Simulation summary

compound & space group & system & theory & remark & result & experiment \\
\hline
Rb$_2$NaNpSe$_4$ & P2/m & - & r²SCAN+rVV10 & - & net spin moment 0.0 μ_B/atom & - \\
TmBiCl$_6$ & C2 & - & HSE06 & 4f levels left out & calculated direct band gap 5.07 eV & - \\
YCr2SiC & Cmcm & (100) surface, ending in YCr2SiC over YCr2SiC & r2SCAN & - & surface energy σ 2.1 J/m^2 & - \\
Ba$_2$WO$_3$F$_4$ & Cc & - & HSE06 & - & calculated direct band gap 5.32 eV; calculated electronic band gap E$_g$ with SOC included 5.22 eV; calculated direct gap E$_g$,dir with spin-orbit coupling included 5.22 eV & - \\
A-type La$_2$O$_3$ & - & complex formed by H in an interstitial position and a Hf substitutional on La ($\mathrm{H_{i}}$–$\mathrm{Hf_{La}}$) & PBE0 & - & complex binding energy (($\mathrm{Hf_{La}}$-$\mathrm{H_{i}}$)$^{+2}$ formed from $\mathrm{Hf_{La}}^{+1}$ + $\mathrm{H_{i}}^{+1}$, positive if bound) 0.42 eV; complex binding energy (($\mathrm{Hf_{La}}$-$\mathrm{H_{i}}$)$^{0}$ formed from $\mathrm{Hf_{La}}^{+1}$ + $\mathrm{H_{i}}^{-1}$, positive if bound) 0.37 eV & - \\
Cd$_5$Cu & P4/mmm & - & HSE06 & doubtful: it relaxed to a cell whose proportions differ from the given one's by over 8% & density of states within about 0.2 eV of the Fermi energy 0.286 states/eV per atom & - \\
TaNiGe(100) surface & Pnma & terminated by Ta over Ni & r2SCAN & - & mean in-plane tensile surface stress -0.6 N/m & - \\
Zn$_2$InAlSeS$_4$(0001) surface & R3m & - & r²SCAN+rVV10 & may be polar & surface energy σ 0.6 J/m^2 & - \\
La$_2$ScInO$_6$ & P2$_1$/c & at 300 K & r2SCAN & - & κ$_L$ along a in a single 100 nm grain 2.7 W/(m·K); intragrain lattice thermal conductivity along b for a grain size of 100 nm 2.5 W/(m·K); κ$_L$ ∥ c (within one 100 nm grain) 2.7 W/(m·K) & - \\
CdSiPBi & I2$_1$2$_1$2$_1$ & - & r2SCAN & doubtful: the gap is so narrow that the bands may be crossed or inverted & calculated E$_{gap}$ 0.0 eV & - \\
alpha-SnSe & - & on the r2SCAN+rVV10 structure & r²SCANh & - & calculated direct band gap 1.52 eV & smallest direct gap 1.07 eV (orthorhombic (GeS-type, Pnma), single crystal, 20 K, photoreflectance) \\
rock-salt LiBr & Fm$\bar{3}$m & - & PBE & - & G (polycrystalline average) 16.1 GPa; E$_{iso}$ 39.9 GPa; orientation-averaged Poisson's ratio 0.242; c$_{11}$ 42.2 GPa; c$_{12}$ 17.6 GPa; c$_{13}$ 17.6 GPa & shear modulus 14.7 GPa (rock salt, 300 K, Hill average of single-crystal elastic constants, ultrasonic pulse), Young's modulus 37.67 GPa (NaCl structure, polycrystal, 298 K, Voigt-Reuss-Hill average of single-crystal constants, from single-crystal elastic constants), Poisson's ratio 0.256 (298 K, isotropic value quoted from compiled elastic data), C11 39.4 GPa (rocksalt), C12 18.9 GPa (NaCl type, single crystal, 300 K, adiabatic) \\